DFT results

monoclinic Ca<sub>5</sub>VO<sub>6</sub> (C2/m) / r²SCAN+U / modulus of rigidity: 85.4 GPa / Young's modulus of elasticity: 208 GPa / Poisson's ratio (μ): 0.22 / mass per unit volume: 3.68 g cm⁻³ / incompressibility K: 125 GPa / universal elastic anisotropy (A<sub>U</sub>): 0.07
InSbO3 (R3m), at 4.5 GPa / r²SCAN / lowest zone-center optical phonon frequency (negative if imaginary): 156.9 1/cm / mean clamped-ion dielectric constant: 4.202 / n<sub>avg</sub> (long-wavelength limit, mean over directions): 2.050
rhombohedral CaTi(SO<sub>4</sub>)<sub>3</sub> (R3c) / r²SCAN / root-mean-square displacement of calcium along the c axis at 298 K: 0.104 Å / √⟨u_⊥c²⟩ of Ca at 298 K: 0.100 Å / root-mean-square displacement of titanium along the c axis at 298 K: 0.074 Å / √⟨u_⊥c²⟩ of Ti at 298 K: 0.077 Å / root-mean-square displacement of sulfur along the c axis at 298 K: 0.087 Å / √⟨u_⊥c²⟩ of S at 298 K: 0.089 Å
orthorhombic cadmium(II) telluride (CdTe) (Pnma) / r²SCAN+rVV10 / modulus of rigidity: 12.2 GPa / Young's modulus of elasticity: 29.8 GPa / Poisson's ratio (μ): 0.22 / mass per unit volume: 6.04 g cm⁻³ / incompressibility K: 15.8 GPa / universal elastic anisotropy (A<sub>U</sub>): 0.96; vs experiment: CdTe (F-43m): shear modulus = 14.2 GPa, Poisson's ratio = 0.4, bulk modulus = 42.9 GPa; CdTe (phase not stated): density = 5.87 g/cm³ (4 K); CdTe (zincblende, F-43m): Young's modulus = 37 GPa
triclinic MgCd<sub>2</sub>ZnSe<sub>4</sub> (P1) / r²SCAN / formation energy from the elements: -0.95 eV per atom
α-germanium, F<sub>i</sub>–F<sub>i</sub> complex / r²SCAN / E<sub>b</sub> ((F<sub>i</sub>–F<sub>i</sub>)<sup>0</sup> formed from F<sub>i</sub><sup>-1</sup> + F<sub>i</sub><sup>+1</sup>, isolated defects minus complex): 0.98 eV / E<sub>b</sub> ((F<sub>i</sub>–F<sub>i</sub>)<sup>-2</sup> formed from F<sub>i</sub><sup>-1</sup> + F<sub>i</sub><sup>-1</sup>, isolated defects minus complex): -0.15 eV
FeBe5 (F-43m) / r²SCAN / bulk modulus: 127 GPa
trigonal ordered SrIn<sub>1.5</sub>Al<sub>0.5</sub> (P3m1) / r²SCAN / formation energy from the elements: -0.53 eV per atom
rhombohedral calcium titanium trioxide (CaTiO<sub>3</sub>) (R-3) / r²SCAN+U / cell volume per atom: 12.1 Å³/atom; vs experiment: CaTiO3 (Pnma): volume = 11.18 Å³/atom (298 K, diffraction)
orthorhombic CuCrHfS<sub>4</sub> (Imma), T = 300 K / r²SCAN / cutoff frequency for 50% of the phonon heat transport: 38 1/cm / cutoff frequency for 90% of the phonon heat transport: 122 1/cm
hexagonal Sc<sub>4</sub>GaSiN<sub>2</sub> (P-6m2) / r²SCAN / real permittivity ε′ at 633 nm: -1.1 / dielectric loss factor ε″ at 633 nm wavelength: 12
BaSrBiInO6 (F-43m) / r²SCAN / m<sub>e</sub>* (DOS): 0.13 mₑ / CB effective density of states at 300 K: 1.2e+18 cm^-3 / effective mass (holes): 2.2 mₑ / valence-band density-of-states effective mass: 6.6 mₑ / hole effective density of states (Nv) at 300 K: 4.3e+20 cm^-3 / VB1–VB2 splitting: 0.00 eV
monoclinic Na<sub>3</sub>Ca<sub>2</sub>RhO<sub>6</sub> (C2/m) / r²SCAN / formation energy from the elements: -1.99 eV per atom
double perovskite calcium magnesium tungstate, V<sub>O</sub> defect, reduced coordinates (0.26, 0.72, 0.45), position 4e / r²SCAN with HSE06 band edges (remark: further charges may be stable) / zero-phonon line (ZPL) for hole capture at q = +1: 3.65 eV / average phonon energy for hole capture in charge state +1: 56 meV / peak emission energy E<sub>em</sub> for hole capture at charge +1 (if radiative): 2.41 eV
monoclinic Sr<sub>2</sub>InRuO<sub>6</sub> (P2<sub>1</sub>/c) / r²SCAN / m<sub>e</sub>* (DOS): 4.7 mₑ / CB effective density of states at 300 K: 2.5e+20 cm^-3 / E(next same-spin CB) − E(lowest CB): 0.01 eV / effective mass (holes): 2.9 mₑ / valence-band density-of-states effective mass: 3.0 mₑ / hole effective density of states (Nv) at 300 K: 1.3e+20 cm^-3
monoclinic Y<sub>2</sub>ZnPtO<sub>6</sub> (P2<sub>1</sub>/c) / r²SCAN / elastic tensor component C<sub>46</sub>: -3.4 GPa